BaPtSi₃ in No. 107 (ε_biax = -4.5% in the (001) plane, all other strains zero) was studied in DFT (PBEsol), where its lowest optical phonon at the zone centre (negative if imaginary) equals 128.9 cm⁻¹.
Li₂AgZn in No. 123 (at 6 GPa) was studied in DFT (PBEsol), where its lowest optical phonon at the zone centre (negative if imaginary) equals 120.8 cm⁻¹.
Within DFT (r2SCAN), SrPdGa2Si in Imm2 is found to have an electrons per atom (filled shells, Pd 4d) of 9.3, a band centre from the Fermi level (filled shells, Pd 4d) of -3.30 eV, an electrons per atom (filled shells, Ga 4s) of 1.1, a band centre from the Fermi level (filled shells, Ga 4s) of -6.91 eV, an electrons per atom (filled shells, Ga 4p) of 2.4 and a band centre from the Fermi level (filled shells, Ga 4p) of -3.31 eV.
YNi₄Pt in No. 65 was studied in DFT (r2SCAN), where its site moments (Y) equals -0.07 μB and its site moments (Pt) equals 0.14 μB.
C_O in La₃BO₃N₂ in No. 62 (Wyckoff position 4c at (0.4, 0.25, 0.42)) was studied in r2SCAN with HSE06 band edges, where its zero phonon line (hole capture at charge 0) equals 1.34 eV, its relaxation energy (hole capture at charge 0) equals 0.88 eV, its mean phonon energy (hole capture at charge 0) equals 57 meV, its lower bound on the Huang Rhys factor (hole capture at charge 0) equals 15.5 and its classical barrier to nonradiative capture (hole capture at charge 0) equals 0.06 eV.
Co₂MnSi(110) deposited on MoO₃(100) was studied in r2SCAN+rVV10, where its shortest distance across equals 1.79 Å and its interface dipole equals -1.77 eV.
Experiment gives unstrained SiC (3C (zinc blende), F-43m) a highest zone-centre phonon of 797.5 cm⁻¹ (292 K, FTIR reflectance). SiC in P42/mnm (-1% uniaxial strain along [100]) was studied in DFT (r2SCAN) (remark: without LO-TO splitting), where its top optical phonon equals 933 cm⁻¹.
Sc₃MoO₆ in No. 148 was studied in DFT (r2SCAN) (remark: without scattering by spins), where its lattice thermal conductivity along a at 300 K by the Boltzmann equation in r2SCAN equals 11.13 W/(m K), its lattice thermal conductivity along b at 300 K by the Boltzmann equation in r2SCAN equals 11.13 W/(m K), its lattice thermal conductivity along c at 300 K by the Boltzmann equation in r2SCAN equals 11.40 W/(m K), its mean lattice thermal conductivity with one isotope of each element at 300 K by the Boltzmann equation in r2SCAN equals 11.36 W/(m K) and its lattice thermal conductivity in its best direction at 300 K by the Boltzmann equation in r2SCAN equals 11.40 W/(m K).
Within DFT (PBEsol), Ba4SnSiO8 in Pm is found to have a highest zone-centre vibration of the computed cell of 857.3 cm⁻¹.
Within r2SCAN+rVV10, ScS(100) deposited on YP(100) is found to have a work of separation of 0.742 J/m², a shortest distance across of 2.94 Å and a contact potential of -1.24 eV.
P_Se in Rb₂Cd₂OSe₂ in No. 12 (on 1 of 8 sublattice sites) was studied in DFT (PBEsol) (remark: doubtful), where its substitution energy equals 2.4 eV.
MgHf2O5 in Cmcm was studied in hybrid DFT (HSE06), where its lattice thermal conductivity along a at 300 K by the Boltzmann equation in HSE06 equals 12.18 W/(m K), its lattice thermal conductivity along b at 300 K by the Boltzmann equation in HSE06 equals 8.86 W/(m K), its lattice thermal conductivity along c at 300 K by the Boltzmann equation in HSE06 equals 11.36 W/(m K), its free path beyond which half of the heat is carried at 300 K by the Boltzmann equation in HSE06 equals 101.5 nm, its mean lattice thermal conductivity with one isotope of each element at 300 K by the Boltzmann equation in HSE06 equals 10.83 W/(m K) and its share of the heat-carrying phonons' scattering that is by four-phonon collisions at 300 K by the Boltzmann equation in HSE06 equals 6.9 %.
Hf₂TiRh in No. 123 was studied in rSCAN, where its energy of formation equals -0.5 eV per atom.
Within DFT (r2SCAN), Ag2USb2S6 in C2/m is found to have a hole mass (along a) of 0.73 m_e, a hole mass (normal to the ab plane) of 3.9 m_e and a hole mass (along b) of 7.3 m_e.
Within r2SCAN shifted to the HSE06 gap, calcium indium sulfide in No. 91 is found to have a refractive index at 589 nm (across c) of 2.68 and a refractive index at 589 nm (along c) of 2.65.
Within DFT (r2SCAN), BaSr3In3 in R-3m is found to have a states at the Fermi level per eV per atom of its element (Ba 5d) of 0.66, a states at the Fermi level per eV per atom of its element (Sr 4d) of 0.42, a states at the Fermi level per eV per atom of its element (In 5s) of 0.037 and a states at the Fermi level per eV per atom of its element (In 5p) of 1.05.
Within r2SCAN+rVV10 shifted to the HSE06 gap, C₆H₁₆Cl₄MnN₂ in No. 11 is found to have a refractive index at 589 nm (at 38° from c) of 1.65, a refractive index at 589 nm (at 39° from a) of 1.66 and a refractive index at 589 nm (along b) of 1.66.
Within hybrid DFT (HSE06), Ag4Al in Cmmm is found to have a computed band gap of 0.0 eV.
BaMgCoF₆ in No. 15 was studied in r2SCAN+U, where its other spins edge below the valence band top equals 0.87 eV and its other spins edge above the conduction band bottom equals 0.73 eV.
Si_Zn in Ba₂ZnSi₂O₇ in No. 15 (at the defect's most favorable μ limit) was studied in r2SCAN with HSE06 band edges (remark: further charges may be stable), where its formation energy with Fermi level in mid gap equals 0.02 eV.
Within DFT (r2SCAN), LuBiCd₂O₆ in No. 148 is found to have a quadrupole coupling size (Bi) of 46.7 MHz, a highest NQR line (Bi) of 7.78 MHz, a field gradient Vzz (Cd) of 17.3 ×10²¹ V/m², a field gradient's asymmetry (Cd) of 0.00, a field gradient Vzz (O) of 8.08 ×10²¹ V/m² and a field gradient's asymmetry (O) of 0.49.
Ni_Zn (site 2 of 2) in 4H-zinc monosulfide (on 1 of 16 sublattice sites) was studied in hybrid DFT (HSE06), where its net spin moment of the cell equals 2 μB and its largest spin moment on one atom equals 1.421 μB.
MnNi₅As in No. 123 was studied in r2SCAN, for the best-conducting or the mean polarisation (remark: above a zero of ε1 at 0.79 eV that is too damped to count), where its energy of the lowest plasmon for the best-conducting or the mean polarisation equals 13.33 eV.
Within DFT (r2SCAN), SrIr2B2 in Fddd is found to have an electrons per atom (filled shells, Ir 5d) of 7.9, a band centre from the Fermi level (filled shells, Ir 5d) of -3.70 eV, an electrons per atom (filled shells, B 2p) of 2.6 and a band centre from the Fermi level (filled shells, B 2p) of -4.15 eV.